Simulation summary

LAK predicts that HgBeS$_2$ in R3m, No. 160 (+3.6% uniaxial strain along [0001], other dimensions held) has a hole mass (harmonic mean over directions) of 0.419 m_e, an energy relative to the unstrained cell of 13.28 meV/atom and a uniaxial stress, positive in tension of 5.734 GPa. r²SCAN+U predicts that Co$_3$K$_5$O$_8$ in I$\bar{4}$, No. 82 (remark: the magnetic order is undecided) has a magnetisation of 0.25 T and a lead of parallel spins over the best other order of -206 meV per magnetic atom. DFT-PBEsol predicts that C15 LaPt2 in Fd-3m (remark: without LO-TO splitting) has a highest zone-center phonon frequency of 208 cm⁻¹. DFT-PBE predicts that AuCu3-type Ga$_3$Sc has a density of states within about 0.2 eV of the Fermi level of 0.438 states/eV per atom. PBE+D3(BJ) gives a two-dimensional crystal of GaInSeTe in R3m, No. 160 (3 layers) a cleavage energy of 0.32 J/m². VASP (PBE+U) predicts that Li–S in GaN has a level above the valence edge of 0.9679 eV, a luminescence energy of 1.82 eV and a radiative electron capture coefficient of 0.254 10⁻¹³ cm³/s. DFT-r2SCAN predicts that Zr$_2$CS MAX phase in P6$_3$/mmc, No. 194 has a lattice constant a of 3.428 Å and a lattice constant c of 12.20 Å. In experiments on Zr2CS (P63/mmc), a = 3.41, c = 12.148 Å (powder XRD). DFT-r2SCAN gives V2GaSn2 in Cmce a volume of 17.5 Å³ per atom. In experiments on V2GaSn2 (Cmce), the volume is 17.69 Å³/atom (diffraction). DFT (LDA) gives O3-ScNaO$_2$ in R$\bar{3}$m, No. 166 a mean electron effective mass of 1.04 electron masses. DFT-PBEsol predicts that ordered Ta$_{0.5}$Nb$_{0.5}$Si in Fm$\bar{3}$m, No. 225 has a computed band gap of 0.00 eV. PET-OMAD-S (machine-learned potential) predicts that ordered Hf$_{0.75}$Ti$_{0.25}$N in P4/mmm, No. 123 (remark: without LO-TO splitting) has a highest zone-center phonon frequency of 644 cm⁻¹. optB86b-vdW predicts that PtPdLi$_2$ in P$\bar{6}$m2, No. 187 (species: O2) has an energy given off on taking up O2 of 9.36 eV per molecule and a mass that the first step takes up as O2 of 1.0 %. PET-OMAD-S (machine-learned potential) gives Mg$_4$K$_4$SbP$_3$ in I4mm, No. 107 a transverse speed of sound in a polycrystal of 2.683 km/s and an elastic Debye temperature of 297.6 K. DFT-HSE06 gives AuKO$_2$ in Cmcm, No. 63 a computed band gap of 3.23 eV. GFN1-xTB (tight binding) predicts that zinc-blende SiC (-2% uniaxial strain along [001]) has a volume of 11.2 Å³ per atom. As measured, unstrained SiC (F-43m) has a volume of 10.35 Å³/atom (diffraction). DFT-HSE06 gives KCs$_3$HBr$_5$ in P6$_3$/m, No. 176 a computed least direct gap of 5.70 eV. rev-vdW-DF2 gives Ag$_2$SeO$_4$ in P31m, No. 157 a formation energy of -0.30 eV per atom. As measured, Ag2SeO4 (Fddd) has a formation enthalpy of -396 kJ/mol (298.15 K). HSE06@PBE predicts that a two-dimensional crystal of ordered SnSe$_{0.5}$Te$_{0.5}$ in P2$_1$/m, No. 11 (1 layer) has a computed smallest direct gap of 1.273 eV. DFT-r2SCAN gives Mo$_2$B in I4/m, No. 87 a density of 9.20 g/cm³, an energy above competing phases of 17 meV/atom and a states at Fermi level of 0.68 per eV per atom. Measurements on Mo2B (I4/mcm) find a density of 9.3 g/cm³. DFT-PBEsol gives delafossite AlCuO$_2$ in R$\bar{3}$m, No. 166 (-2% biaxial strain in the (0001) plane) a lowest optical phonon at the zone centre (negative if imaginary) of 149.8 cm⁻¹, a mean lattice thermal conductivity at 300 K of 78.87 W/(m K), a lattice thermal conductivity across the c axis at 300 K of 76.07 W/(m K) and a mean lattice thermal conductivity at 300 K with a single isotope of each element of 80.09 W/(m K). Experimentally, unstrained AlCuO2 (delafossite, R-3m) has a thermal conductivity of 3.5 W/(m K) (298 K) and a thermal conductivity of 3.5 W/(m K) (298 K, bulk material). DFT-PBE gives HgBaGe$_2$Se$_6$ in C2, No. 5 a density of 5.09 g/cm³, an energy above competing phases of 48 meV/atom and a cohesive energy of 3.14 eV/atom. DFT-PBEsol predicts that zinc-blende CdS (+1.5% biaxial strain in the (110) plane) has a density of 4.789 g/cm³, a mean distance to the nearest neighbour of 2.532 Å, a shortest distance from S to its first shell of neighbours of 2.532 Å, a longest distance from S to its first shell of neighbours of 2.538 Å and a strain normal to the (110) plane of -1.495 %. Experiment gives unstrained CdS (cubic, F-43m) a density of 4.82 g/cm³. r²SCAN+D4 gives GaScS$_3$ in P$\bar{3}$m1, No. 164 a volume of 21.7 Å³ per atom. PET-MAD-S 1.6 (machine-learned potential) predicts that niccolite (NiAs) (at 10 GPa) has a lowest optical phonon at the zone centre (negative if imaginary) of 141.3 cm⁻¹.